First-principles data

SrCaBN2F (Pnma) by a hybrid's calculation of manganese's light (HSE06 ΔSCF on r2SCAN+U's structure, scaled to measurement) => photon energy of Mn(II) emission 2.09 eV
melt-quenched amorphous (La2O3)0.667(ZrO2)0.217(HfO2)0.117 by r2SCAN+rVV10 (remark: a learned potential made the glass) => specific heat capacity in the harmonic approximation at 100 K 0.171 J g⁻¹ K⁻¹, specific heat capacity in the harmonic approximation at 150 K 0.241 J g⁻¹ K⁻¹, specific heat capacity in the harmonic approximation at 200 K 0.288 J g⁻¹ K⁻¹, specific heat capacity in the harmonic approximation at 250 K 0.319 J g⁻¹ K⁻¹, specific heat capacity in the harmonic approximation at room temperature 0.339 J g⁻¹ K⁻¹, specific heat capacity in the harmonic approximation at 400 K 0.364 J g⁻¹ K⁻¹
Pb3Te2Br2 (P-1) by r2SCAN => electron effective mass m* 0.24 m₀
BaZnCO3F2 (P63/m) by r2SCAN => calculated maximum gap around the Fermi energy 5.785 eV, calculated energy gap between occupied and unoccupied states 5.785 eV
Al4SiO8 (C2/m), (001) biaxial strain, ε = -3.6% by PBEsol => orientationally averaged effective hole mass (harmonic average) 3.012 m₀, average in-plane stress (tensile positive) -11.78 GPa
Sr2PdO4 (I4/mmm) by r2SCAN => unscreened plasma energy of the conduction electrons 2.22 eV, minimum unscreened plasma energy over polarizations 0.23 eV, lowest plasmon energy 11.32 eV, solar energy absorption of an opaque layer 73 %, visible light transmittance of a 10 nm film 77 %, energy width ΔE of the hyperbolic window 0.35 eV
InCrSe3 (Pnma) by r2SCAN+rVV10 => phonon free energy at 50 K 29 meV atom⁻¹, phonon free energy at 100 K 24 meV atom⁻¹, phonon free energy at 200 K 3 meV atom⁻¹, phonon free energy at 298 K -29 meV atom⁻¹, phonon free energy at 600 K -171 meV atom⁻¹, phonon free energy at 1000 K -419 meV atom⁻¹
NiAl/c-BN(001) contact by r2SCAN with HSE06 band edges (remark: this method failed its lab check) => n-SBH 2.72 eV, p-SBH 3.06 eV
SrCrF4 (C2/c) by r2SCAN+U => mean Cr spin moment together with the spin it induces in its surroundings 4 μB
orthorhombic KCN (Pmmn) by PBE0 => calculated smallest direct band-gap energy Eg,dir 7.98 eV
MgS(100)/SnO2(100) by r2SCAN+rVV10 => ideal work of separation (W_sep) 0.52 J/m^2, shortest nearest-neighbour distance across the interface 2.12 Å, interface dipole potential step ΔV -0.54 eV
AgPtSe4 (Imma) by r2SCAN+rVV10 => mean interband ε″ (800–2500 nm) 5.2
melt-quenched amorphous Si68H32 (at.%, ρ = 1.885 g/cm³) by r2SCAN+rVV10 (remark: a learned potential made the glass; the alloy has partly unmixed; this method failed its lab check; its conductivities tend to be low) => vibrational thermal conductivity at 100 K in the Allen–Feldman model 0.298 W/m·K, vibrational thermal conductivity at 150 K in the Allen–Feldman model 0.378 W/m·K, vibrational thermal conductivity at 200 K in the Allen–Feldman model 0.425 W/m·K, vibrational thermal conductivity at 250 K in the Allen–Feldman model 0.455 W/m·K, vibrational thermal conductivity at 400 K in the Allen–Feldman model 0.496 W/m·K, vibrational thermal conductivity at 500 K in the Allen–Feldman model 0.507 W/m·K
Rb2LiCoO4 (Fddd) by HSE06 => size of the largest magnetic moment inside any cobalt atomic sphere 2.39 μB, size of the largest magnetic moment inside any oxygen atomic sphere 0.30 μB
MgCd2Te3 (Cc), electron transport by HSE06 + spin-orbit coupling => Seebeck coefficient (1e+18 cm⁻³ doping, 600 K) -331 μV K⁻¹, Seebeck coefficient (1e+19 cm⁻³ doping, 600 K) -152 μV K⁻¹, Seebeck coefficient (1e+20 cm⁻³ doping, 600 K) -47 μV K⁻¹
perovskite CaMoO3 by HSE06 => calculated smallest direct band-gap energy Eg,dir 1.39 eV, volumetric mass density 5.17 g/cc, E_hull (compound itself excluded from the hull) 28 meV atom⁻¹; vs lab value: density 5.171 g/cm³ (perovskite type, X-ray cell volume)
BiMg2VO6 (Pnma) by r2SCAN+rVV10 => magnetization M 0.00 μB per atom
RbMgMnCl6 (C2) by r2SCAN+U+rVV10 => E_VBM − E_VBM(opposite spin) 0.65 eV, opposite-spin conduction band edge above the CBM 2.63 eV
TlCd2InBr6 (C2/c) by r2SCAN+rVV10 => dNN(Cd–Br) 2.61 Å, dNN(In–Br) 3.18 Å, dNN(Tl–Br) 3.31 Å
Nb4VS8 (P6_3/mmc) by r2SCAN => G 64.9 GPa, tensile modulus 156 GPa, Poisson's ratio σ 0.20, volumetric mass density 4.76 g/cc, inverse volume compressibility 84.6 GPa, universal anisotropy index A^U 0.21
RbNaZrO3 (C2/c) by r2SCAN => E_hull 26 meV atom⁻¹, energy of cohesion 5.38 eV atom⁻¹, volumetric mass density 4.08 g/cc
Bi4O7 (P-1) by SevenNet-l3i5 (machine-learned potential) => mean atomic volume 16.0 A^3/atom; vs lab value: volume 15.47 Å³/atom (diffraction)
LaNbO4 (I41/a), -3% uniaxial strain along [001] by HSE06 => calculated VBM–CBM gap 5.68 eV; vs lab value: unstrained LaNbO4 (monoclinic fergusonite, C2/c): band gap 4.35 eV (powder, UV-vis diffuse reflectance)
rock-salt GeSe (Fm-3m) by r2SCAN + spin-orbit coupling (remark: The undoped crystal's own electrons and holes change the coefficient by 10 μV/K or more up to 10¹⁸ per cm³ at 300 K, up to 10¹⁹ at 600 K and up to 10¹⁹ at 900 K, and the second set's often at heavier doping and lower temperature too. Those values hang on the gap, and on giving electrons and holes the same relaxation time. r2SCAN usually makes a gap too narrow. HSE06 gives these bands a gap of 0.14 eV) => 300 K conductivity-to-relaxation-time ratio (undoped) 0.86 ×10¹⁸ per Ω m s, 600 K conductivity-to-relaxation-time ratio (undoped) 3.4 ×10¹⁸ per Ω m s, 900 K conductivity-to-relaxation-time ratio (undoped) 7.8 ×10¹⁸ per Ω m s
Ga3AlAs2Sb2 (R3m), -2% axial strain in the [1-100] direction by r2SCAN => lowest q = 0 optical phonon frequency ν_opt (minus sign if imaginary) 41.34 cm^-1
Ba2SnTe2Se2 (P2_1/m) by r2SCAN+rVV10 => mean atomic volume 35.2 A^3/atom
Ta2SiTe4 (P2_1/c) by r2SCAN+rVV10 => B0 42 GPa
BaThBr6 (Pmma), Se-for-Br substitution, Wyckoff 4i, at 0.07 0 0.86 in direct coordinates by r2SCAN+rVV10 with HSE06 band edges => 300 K emission peak width (FWHM) for capture of a CBM electron by the 0 charge state 0.48 eV
Lu2Pd2Si (Immm) by PET-OMAD-S (machine-learned potential) => lowest q = 0 optical phonon frequency ν_opt (minus sign if imaginary) 79.96 cm^-1
SrPtZn2 (Pnma) by r2SCAN => EFG Vzz (Sr) 4.26 ×10²¹ V/m², EFG asymmetry parameter η at the Sr site 0.90, absolute value of eQV_zz/h at the strontium nucleus 31.4 MHz, highest-frequency Sr NQR line 4.88 MHz, EFG Vzz (Zn) 10.1 ×10²¹ V/m², EFG asymmetry parameter η at the Zn site 0.48
ZnZr2Ti (P4/mmm) by PET-MAD-S 1.6 (machine-learned potential) => VRH shear modulus G 25.21 GPa, modulus of elasticity (Hill average) 69.37 GPa, c11 125.5 GPa, c12 66.40 GPa, c13 90.24 GPa, c33 96.09 GPa
Ta10Nb3 (P-1), at 12 GPa by PBEsol => DOS near EF (about ±0.4 eV) 1.252 states/eV per atom